Calculated properties

With r²SCAN, we obtain for tetragonal MnPt5Si (P4/mmm) an electric field gradient Vzz at Mn of 0.09 ×10²¹ V/m², a η of the EFG at Mn of 0.00, a magnitude of CQ(Mn) of 0.738 MHz, a highest-frequency Mn NQR line of 0.221 MHz and a η of the EFG at Si of 0.00.
Calculations on the Na vacancy in tetragonal KNaLaNbO5 (P4/nmm) with r2SCAN with HSE06 band edges yield a full width at half maximum of the emission band at 300 K for electron capture at charge 0 of 0.79 eV.
Calculations on LiSmP4O12 (C2/c) with r²SCAN yield a Fröhlich α (electrons) of 2.41, an electron polaron stabilization energy of 173 meV, a conduction-band polaron mass of 0.87 m_0, a Fröhlich α (holes) of 13.9 and a ⟨ħω_LO⟩ of 69 meV.
Calculations on amorphous germanium-silicon-tellurium (12 at.% Ge, 31 at.% Si and 57 at.% Te) with r²SCAN (remark: a learned potential made the glass) yield a static relative permittivity of 12.620.
Calculations on CH6F6N3As (R-3m) (at 4.5 GPa) with r2SCAN+D3(BJ) yield a lowest optical-branch frequency at the BZ center (negative for an imaginary mode) of 86.20 cm^-1.
Calculations on orthorhombic CsRbMgPb (Ama2) with r2SCAN + spin-orbit coupling yield a valence-band spin splitting Δv of 82 meV, a spin splitting ΔCB of 11 meV and a linear spin-splitting coefficient of the conduction band of 0.60 eV Å.
With r2SCAN with HSE06 band edges, we obtain for Zr on La's site in Ba2LaAg5S6 (C2/m) (remark: further charges may be stable) a zero-phonon line (ZPL) for hole capture at q = 0 of 1.62 eV, a reorganisation energy λ for hole capture by a centre of charge 0 of 0.39 eV, an average phonon energy ⟨ħω⟩ for hole trapping at a defect of charge 0 of 28 meV, a S (Huang–Rhys, lower bound) for h⁺ capture at q = 0 of 14.2, a classical activation energy for non-radiative capture of a hole by the defect with charge 0 of 0.96 eV and a peak photon energy emitted if hole capture by the 0 charge state is radiative of 1.23 eV.
Calculations on KFeO2 (Pbca) with vdW-DF-cx yield a spin magnetic moment of Fe of 3.15 μB. In the lab, it shows an ordered moment of 3.91 μB (for Fe).
With r²SCAN, we obtain for monoclinic Cu2AuGe4 (C2/m) a hyperbolic bandwidth of 0.00 eV and an average interband ε₂ between 800 and 2500 nm of 47.
With r2SCAN+rVV10, we obtain for C6H8F5NS (P-1) a calculated band gap of 3.88 eV.
Calculations on R-3m Bi2Te2Se(0001) with a Pm-3m TiRu(111) overlayer with r2SCAN+rVV10 (remark: this method failed a lab check: work of separation) yield a work of interfacial separation of 2.48 J m-2.
With r²SCAN, we obtain for rhombohedral CaSiF6 (R-3) an elastic constant C11 of 34.6 GPa, an elastic constant C12 of -17.3 GPa, an elastic constant C13 of 12.2 GPa, an elastic constant C33 of 53.7 GPa, an elastic constant C44 of 37.9 GPa and an elastic constant C14 of -19.6 GPa.